Formula & Symmetry & System & Theory & Result & expt. \\
\hline
ordered Rb0.5Na1.5PdC2 & P3m1, #156 & - & r²SCAN+rVV10 & calculated minimum direct band gap 1.27 eV & - \\
Lu2MgSe4 & Fd-3m, #227 & - & hybrid DFT (HSE06) & calculated minimum direct band gap 2.27 eV & - \\
ThNiSn & F-43m & - & hybrid DFT (HSE06) & calculated minimum direct band gap 0.62 eV & - \\
ZnGeAsP & Pmc21, #26 & - & hybrid DFT (HSE06) & calculated minimum direct band gap 0.49 eV; density ρ 4.74 g/cm3 & - \\
tarbuttite (zinc hydroxyphosphate) & - & - & DFT (r2SCAN) & calculated minimum direct band gap 4.10 eV & - \\
alpha-ruthenium(III) bromide & - & - & r²SCAN+rVV10 & calculated minimum direct band gap 0.31 eV & - \\
NiFeO2(OH) & R3m, #160 & - & hybrid DFT (HSE06) & calculated minimum direct band gap 2.74 eV & - \\
Tl2SiSe3 & P-1, #2 & - & hybrid DFT (HSE06) & calculated minimum direct band gap 2.21 eV & - \\
NaAlPo2 & I4/mcm, #140 & - & r²SCAN+rVV10 & calculated minimum direct band gap 1.25 eV & - \\
Na2MgFeH6 & P-3m1, #164 & - & hybrid DFT (HSE06) & calculated minimum direct band gap 3.42 eV & - \\
Li2BaF4 & Ama2, #40 & - & DFT (r2SCAN) & calculated minimum direct band gap 7.57 eV & - \\
SiCl2 & Pnma & - & hybrid DFT (HSE06) & calculated minimum direct band gap 2.91 eV & - \\
MgAl2Se4 & Fd-3m, #227 & - & HSEsol & calculated minimum direct band gap 2.60 eV; density ρ 4.31 g/cm3; decomposition energy (negative if stable) 20 meV atom⁻¹ & - \\
Rb3Sb7 & R3m & - & hybrid DFT (HSE06) & calculated minimum direct band gap 1.13 eV & - \\
Ra2MgCl6 & Fm-3m & - & hybrid DFT (HSE06) & calculated minimum direct band gap 5.95 eV & - \\
BiSn2S2Br3 & Cmcm, #63 & - & hybrid DFT (HSE06) & calculated minimum direct band gap 1.82 eV & - \\
Ac2GeI2 & R-3m, #166 & - & hybrid DFT (HSE06) & calculated minimum direct band gap 0.87 eV & - \\
Mn(HPO3)(HPO4) & P1, #1 & - & r²SCAN+U & calculated minimum direct band gap 2.49 eV & - \\
MgInAlTe4 & I-4, #82 & - & HSEsol & calculated minimum direct band gap 2.39 eV; density ρ 4.80 g/cm3; decomposition energy (negative if stable) 0 meV atom⁻¹ & - \\
ordered Cs1.5Rb0.5Te3 & Pm, #6 & - & hybrid DFT (HSE06) & calculated minimum direct band gap 1.65 eV & - \\
SiH2 & Pnma & - & hybrid DFT (HSE06) & calculated minimum direct band gap 3.97 eV & - \\
orthorhombic GeS & Pnma & - & hybrid DFT (HSE06) & calculated minimum direct band gap 0.59 eV & smallest direct gap 1.59 eV (single crystal, 295 K, photoreflectance) \\
tellurium dioxide & C2/c, #15 & NSP calculation & r²SCAN+rVV10 & calculated minimum direct band gap 3.98 eV & TeO2 (alpha-TeO2 (paratellurite), P41212): smallest direct gap 3.79 eV (powder, diffuse reflectance spectroscopy) \\
CsPdCl3 & Ibam, #72 & - & hybrid DFT (HSE06) & calculated minimum direct band gap 3.07 eV & - \\